First-principles data

Ca₂Mg₄Zn intermetallic [R3̄m, #166]
functional: r2SCAN meta-GGA
mean atoms-in-molecules (AIM) charge on Ca: 1.22 e
mean atoms-in-molecules (AIM) charge on Mg: -0.15 e
mean atoms-in-molecules (AIM) charge on Zn: -1.86 e

fluorite-type barium fluoride
functional: MS2
c33: 92.5 GPa
c44: 25.6 GPa
c66: 25.6 GPa
experiment: C44 25.68 GPa (single crystal, 298 K)

V₅Rh₃ intermetallic [P4̄m2, #115]
functional: r2SCAN meta-GGA
largest atomic magnetic moment: 0.30 μ_B
saturation magnetisation μ_0M_s: 0.06 T
absolute DOS spin polarization at E_F: 23 %
energetic preference for ferromagnetism over the lowest-lying alternative ordering: 5 meV per magnetic atom

Ca₂TeCl₂ [R3̄m, #166]
functional: HSE06+D3
enthalpy of formation: -2.35 eV atom⁻¹

cubic BaZrO3 [Pm-3m], Ba on Zr's site
functional: r²SCAN with HSE06 band edges
remark: further charges may be stable
number of unpaired electrons (q = +3): 1
number of unpaired electrons (q = 0): 0.00
number of unpaired electrons (q = -2): 0.00

KLi₂O₃H₃ [P2₁/m, #11]
functional: r²SCAN+rVV10
high-frequency edge of the phonon DOS: 3746 cm-1
highest long-wavelength LO phonon frequency ω_LO: 3746 cm-1
average phonon frequency: 791 cm-1
Debye temperature θ_D from the average phonon frequency: 1517 K
widest gap in the phonon density of states: 2395 cm-1
zero-point vibrational energy (ZPVE): 147.1 meV per atom

Sr₄AlBi₄ intermetallic [P4₂/nmc, #137]
functional: r²SCAN+rVV10
imaginary part of the dielectric constant due to interband transitions at 0.5 eV: 20
imaginary part of the dielectric constant due to interband transitions at 0.75 eV: 8.5
imaginary part of the dielectric constant due to interband transitions at 1 eV: 6.1
imaginary part of the dielectric constant due to interband transitions at 1.25 eV: 2.3
imaginary part of the dielectric constant due to interband transitions at 1.5 eV: 3.1
imaginary part of the dielectric constant due to interband transitions at 2 eV: 5.2

BaAu₃Si₂ (barium gold silicide) [C2/m, #12]
functional: r2SCAN meta-GGA
R(450 nm): 42 %
R(550 nm): 49 %
R(633 nm): 54 %
R(650 nm): 55 %

NaNpPd₂P₂ (sodium neptunium palladium phosphide) [P3̄m1, #164]
functional: r2SCAN meta-GGA
magnetic moment: 0.00 Bohr magnetons per atom

Sr₂Ru₃O₉ (strontium ruthenium oxide) [I23, #197], j: 0.31, double counting: following, bands: pbesol, kelvin: 600
functional: PBEsol+DMFT at 600 K with J = 0.31 eV
proportion of states on the magnetic ions at the poorer edge of the DMFT band gap, defined as 0 if the gap is absent or set by a broad band: 0.00 %

cobalt/amorphous hafnium silicate interface
functional: r2SCAN meta-GGA
remark: a learned potential made the glass
work function of the separated electrode: 4.394 eV
unrelaxed W_sep: 1.235 J m-2

2H-CuAlO2 [P63/mmc], Si on Al's site
functional: HSE06 hybrid DFT
charge-state transition level (+/0) referenced to the VBM: 3.37 eV
donor ionization energy (+/0): 0.12 eV

YTaF₈ (yttrium tantalum fluoride) [P2₁/c, #14]
functional: r²SCAN+rVV10
crystal density: 5.69 g/cm^3
energy above the convex hull of competing phases: -25 meV per atom
cohesive energy: 5.91 eV atom⁻¹

CoPt₄Be intermetallic [P4/mmm, #123]
functional: r2SCAN meta-GGA
magnitude of the Co spin magnetic moment with spin-orbit coupling: 2.22 μ_B
total m_s (with SOC): 2.69 μB per formula unit

Li4CdN2 [C2/m]
functional: DFT-LDA
bulk modulus B_0: 75 GPa

Pb2O3 [P21/c], +1% uniaxial strain along [100]
functional: DFT (PBEsol)
remark: doubtful
ε(0): 30.3
experiment: unstrained Pb2O3 (P21/c): static permittivity 15 (powder, 300 K, dielectric measurement)